DFT results

Compound & Space group & Case & Method & Result & measured \\
\hline
CuAuAl2Te4 & I-4 & temperature: 300, bands: hse06, carriers: electrons, doping: 19 & r2SCAN's bands fitted to HSE06's (with spin-orbit coupling) & E$_{CBM}$ − E$_{VBM}$ of the bands used (HSE06+SOC) 1.84 eV & - \\
mercury cadmium selenide HgCd$_2$Se$_3$ & Cc, #9 & - & r2SCAN+rVV10 & electron DOS effective mass 0.051 m_0; effective density of states for electrons at T = 300 K 2.9e+17 cm⁻³; E$_{CB2}$ − E$_{CB1}$ 1.67 eV; effective mass of a hole (m*$_h$) 0.72 m_0; m*$_{DOS}$,h 1.8 m_0; effective density of states in the valence band at 300 K 6e+19 cm⁻³ & - \\
ordered Sc$_{0.5}$Al$_{0.5}$N & P3m1, #156 & -1.5% [11$\bar{2}$0] uniaxial strain & DD-PBE0 & calculated E$_g$ (direct) 4.438 eV & - \\
Pt3Au2Cu & P-3m1 & -1% uniaxial strain along [1-100] & EAM (force field) & frequency of the lowest Γ-point optical mode (negative values denote imaginary frequencies) 29.76 cm^-1 & - \\
Hf$_3$TaSi$_6$As$_2$ & P$\bar{1}$, #2 & - & OFR2 & E$_f$ -0.59 eV atom⁻¹ & - \\
intermetallic NbFe$_6$Al$_5$ & Immm, #71 & - & r2SCAN & compression modulus 110 GPa & - \\
UB4 & P4/mbm & - & MACE-MPA-0 (a learned potential that was trained on PBE), at its own relaxed structure and not DFT's & E$_f$ -0.52 eV atom⁻¹ & formation enthalpy = -245.6 kJ/mol (tetragonal, 298 K) \\
intermetallic ScMo$_2$Al & P4mm, #99 & - & r2SCAN & modulus of rigidity 89.5 GPa; Young's modulus E 222 GPa; Poisson coefficient 0.24; crystallographic density D$_x$ 6.45 g cm⁻³; bulk modulus (K) 138 GPa; A^U 0.45 & - \\
rubidium indium selenide RbInSe & Cmcm, #63 & +1% [010] uniaxial strain & r2SCAN & frequency of the lowest Γ-point optical mode (negative values denote imaginary frequencies) 44.16 cm^-1 & - \\
calcium titanium oxide CaTi$_2$O$_4$ & I4$_1$/a, #88 & - & r2SCAN+U & compression modulus 147 GPa & - \\
C$_{14}$H$_{11}$GdN$_2$O$_{11}$ & P$\bar{1}$, #2 & - & r2SCAN+rVV10 shifted to the HSE06 gap & zero-frequency electronic refractive index 1.81; optical dielectric constant 3.29; real refractive index (589 nm) 1.87; long-wavelength Δn 0.407; birefringence at 589 nm 0.470; ν$_d$ 17 & - \\
C6H14Cl4N4 & Pnnm & - & r2SCAN+rVV10 & mean on-site force constant Φ$_{ii}$ of C 802 N/m; mean on-site force constant Φ$_{ii}$ of H 227 N/m; mean on-site force constant Φ$_{ii}$ of N 910 N/m; mean on-site force constant Φ$_{ii}$ of Cl 46 N/m & - \\
ordered NiGe$_{0.75}$Si$_{0.25}$ & P2$_1$/m, #11 & (001) facet, Ge-terminated, with Ni and Ni beneath & r2SCAN & work function Φ 4.54 eV & - \\
ordered LaZn$_2$Ga$_{0.5}$Al$_{1.5}$ & P$\bar{4}$m2, #115 & - & r2SCAN & C$_{11}$ 138 GPa; C$_{12}$ 31.8 GPa; C$_{13}$ 59.0 GPa; C$_{33}$ 120 GPa; C$_{44}$ 59.2 GPa; C$_{66}$ 49.3 GPa & - \\
Ba2AlSn2F11 & P32 & - & r2SCAN & Ba 5p orbital occupancy per atom 5.9; centre of gravity of the occupied Ba 5p states with respect to the top of the valence band -10.81 eV; Al 3p orbital occupancy per atom 0.5; centre of gravity of the occupied Al 3p states with respect to the top of the valence band -4.95 eV; Sn 5s orbital occupancy per atom 1.6; centre of gravity of the occupied Sn 5s states with respect to the top of the valence band -2.95 eV & - \\
ordered Cd$_{0.25}$Zn$_{0.75}$Se$_{0.5}$Te$_{0.5}$ & R3m, #160 & - & r2SCAN & atomic volume 27.1 Å³/atom & - \\
rubidium plutonium fluoride RbPuF$_5$ & C2/c, #15 & - & r2SCAN shifted to the HSE06 gap & refractive index n for 589 nm light polarised at 9° to the c axis 1.38; index of refraction for b-polarized light (589 nm) 1.41; n(589 nm) nearly ⊥ bc 1.43 & - \\
sodium zirconium vanadium oxide NaZr$_2$V$_3$O$_{12}$ & R$\bar{3}$c, #167 & - & r2SCAN + spin-orbit coupling & valence-band spin splitting 0.00 meV; spin-splitting coefficient α$_{VB}$ 0.00 eV Å; spin-splitting energy ΔE (CB) 0.00 meV; conduction-band spin-splitting coefficient α 0.00 eV Å & - \\
intermetallic VFeAl$_{12}$ & Amm2, #38 & - & r2SCAN & magnetic moment 0.00 μB/atom & - \\
RbPtO$_6$I & P312, #149 & lattice parameters set to KPtO$_6$I values & MACE-MPA-0 (machine-learned potential) & C$_{44}$ 17.24 GPa; Poisson's ratio (Hill) 0.316; longitudinal sound velocity v$_l$ (polycrystalline) 3.963 km/s; polycrystalline transverse sound velocity 2.056 km/s; Debye temperature (elastic) 270.7 K & - \\
intermetallic CaY$_2$Ag$_3$ & P4/mmm, #123 & - & r2SCAN & E$_f$ -0.31 eV atom⁻¹ & - \\
Bi2Te3-type In$_2$Te$_3$ & - & +0.75% [11$\bar{2}$0] uniaxial strain & r2SCAN+D3(BJ) & atomic volume 30.9 Å³/atom & unstrained In2Te3 (F-43m): volume = 35.18 Å³/atom (diffraction) \\
intermetallic ScCu$_4$Al & F$\bar{4}$3m, #216 & - & r2SCAN & interband ε$_2$ at 3 eV 12; interband ε$_2$ at 5 eV 9.3 & - \\
In6MoO12 & R-3 & neutral O vacancy, site 18f at 0.02 0.18 0.88, O-rich & r2SCAN & energy of formation 3.30 eV & - \\
cesium tantalum sulfide CsTaS$_4$ & Cc, #9 & - & HSE06 & calculated smallest direct gap 2.05 eV; crystallographic density D$_x$ 4.00 g cm⁻³; energy above the convex hull of competing phases 19 meV/atom & - \\
SrAg2PdF6 & P21/c & - & r2SCAN & K/μ 3.53; v$_l$ 3.46 km/s; transverse acoustic velocity 1.57 km/s; average elastic wave velocity v$_m$ 1.77 km/s; θ$_D$ 212 K; κ$_{min}$ 0.59 W/mK & - \\
copper manganese oxide CuMnO$_3$ & P$\bar{1}$, #2 & - & r2SCAN+U & C$_{11}$ 339 GPa; C$_{12}$ 139 GPa; C$_{13}$ 131 GPa; C$_{22}$ 302 GPa; C$_{23}$ 113 GPa; C$_{33}$ 290 GPa & - \\
intermetallic Fe$_3$Co$_2$Pd & P4/mmm, #123 & (101) facet, slab thickness = 10.4 Å & rMS-RPBEl & N(E) within ~0.2 eV of E$_F$ 0.551 states/eV per atom; electron spin polarization in an energy window around E$_F$ -49.18 %; max. atomic spin moment m$_s$ 3.092 μB & - \\
monoclinic As$_2$Se$_3$ & - & - & r2SCAN+rVV10 and r2SCAN & effective LO phonon energy ħω_LO 22 meV & - \\
Ra2ScIrO6 & Fm-3m & - & r2SCAN & atomic volume 14.0 Å³/atom & - \\
C$_{18}$H$_6$F$_6$N$_2$O$_4$ & P2$_1$/c, #14 & v$_{O}$ defect, 4e (0.18, 0.66, 0.31) & DD-RSH-CAM & (0/-) defect level above the top of the valence band 3.68 eV; (0/-) defect level below the bottom of the conduction band 1.11 eV & - \\
rubidium zirconium telluride Rb$_2$ZrTe$_3$ & P2$_1$/c, #14 & - & r2SCAN+rVV10 & magnetic moment 0.00 μB/atom & - \\